DFT results

* rhombohedral CaY3Au4 (R-3m): r2SCAN field gradient Vzz (Ca) 0.14 ×10²¹ V/m², field gradient's asymmetry (Ca) 0.00, quadrupole coupling size (Ca) 0.135 MHz, highest NQR line (Ca) 0.029 MHz
* monoclinic lead(II) metavanadate (C2/m), CB electrons: HSE06+SOC (remark: The electrons are so heavy that they may hop rather than move in bands, which the calculation assumes) highest power factor over relaxation time (300 K) 12 ×10¹⁰ W/(m K² s), highest power factor over relaxation time (600 K) 16 ×10¹⁰ W/(m K² s), highest power factor over relaxation time (900 K) 16 ×10¹⁰ W/(m K² s)
* rhombohedral Sc4SSe3Te2 (R3m): vdW-DF (remark: doubtful: it includes the strain energy of another functional's geometry) formation energy -1.6 eV per atom
* C14H11BrO2S (P21): HSE06 calculated least direct gap 2.85 eV, calculated band gap with spin-orbit coupling 2.85 eV
* rhombohedral Ca2Rh3Ir (R-3m): r2SCAN magnetic moment 0.1 μB per atom
* hexagonal YZnGe (P63/mmc): r2SCAN bulk modulus 85 GPa
* monoclinic Ag3ThBr2Cl6 (C2/m): r2SCAN+rVV10 states at the Fermi level per eV per atom of its element (Ag 4d) 0.80, states at the Fermi level per eV per atom of its element (Th 6d) 0.068, states at the Fermi level per eV per atom of its element (Th 5f) 0.045, states at the Fermi level per eV per atom of its element (Br 4p) 1.26, states at the Fermi level per eV per atom of its element (Cl 3p) 0.21
* L-Mg2NF, aluminum incorporated on the magnesium sublattice, in the growth that favours it most: r2SCAN with HSE06 band edges formation energy with Fermi level at valence band top (charge +1) -1.28 eV, formation energy with Fermi level at valence band top (charge 0) 2.28 eV, formation energy with Fermi level at valence band top (charge -1) 6.20 eV
* triclinic Zr15MoO32 (P1): r2SCAN formation energy -3.6 eV per atom
* orthorhombic RbIO2Cl2 (Cmcm): r2SCAN+SOC valence spin splitting 0.00 meV, valence spin splitting coefficient α 0.00 eV Å, conduction spin splitting 0.00 meV, conduction spin splitting coefficient α 0.00 eV Å
* tetragonal ScCo2NiB (P4/mmm): r2SCAN interband ε2 (3 eV) 13, interband ε2 (5 eV) 7.8
* Cu2NiBS4 (I-4): r2SCAN states at the Fermi level 0.20 per eV per atom
* monoclinic Hg2Ge2P3As (C2): r2SCAN+rVV10 volume 23 Å³ per atom
* PdF2-type cobalt difluoride: HSE06 sizes of the largest moments within atomic spheres (Co) 2.67 μB; vs expt.: CoF2 (P42/mnm): ordered moment = 2.57 μB (for Co, at a low temperature)
* Cu2ZnSi0.125Sn0.875S4 (Pmn21), random-alloy phase: r2SCAN formation energy -0.6 eV per atom
* AgGaAl2 (C2/c): r2SCAN absorption of a small sphere in water (400 to 700 nm) 6.6 μm²/μm³, absorption of a small sphere in water (700 to 1350 nm) 1.6 μm²/μm³
* hexagonal ScMoSi (P-62m): r2SCAN formation energy -0.5 eV per atom
* monoclinic iodine dioxide fluoride (Cc), +1% biaxial strain in the (010) plane: QSGW calculated band gap 5.0 eV
* rhombohedral W4Mo3 (R-3m), -1.2% biaxial strain in the (0001) plane: r2SCAN volume 16 Å³ per atom
* orthorhombic chromium orthovanadate, temperature: 300: Boltzmann equation in PET-OMat, on a structure that the potential relaxed and DFT didn't mean width of the phonons, as a share of their frequency, at 300 K by the Boltzmann equation in a learned potential 0.70 %, share of the lattice thermal conductivity that is tunnelling between modes at 300 K by the Boltzmann equation in a learned potential 1.00 %, share of the heat-carrying phonons' scattering that is by four-phonon collisions at 300 K by the Boltzmann equation in a learned potential 4.0 %, free path beyond which half of the heat is carried at 300 K by the Boltzmann equation in a learned potential 59.5 nm
* monoclinic chromium difluoride (P21/c), at 300 K: r2SCAN+U median free path (heat carriers) 7.3 nm, median speed (heat carriers) 2.6 km/s, median lifetime (heat carriers) 2.7 ps
* rhombohedral Sr3La3MgTe8 (R-3m): r2SCAN+rVV10 mean interband ε2 from 800 to 2500 nm 0.47
* Sr7Zr(BO3)6 (R-3), Cr on Zr's site: r2SCAN with HSE06 band edges transition level above valence band (-1/-2) 5.15 eV, transition level below conduction band (-1/-2) 0.71 eV
* orthorhombic K3WS4 (Pnma): r2SCAN+rVV10 energy above hull 0.0 meV/atom, cohesive energy 4.09 eV/atom, density 3.19 g/cm³, formation energy with spin-orbit coupling -1.150 eV/atom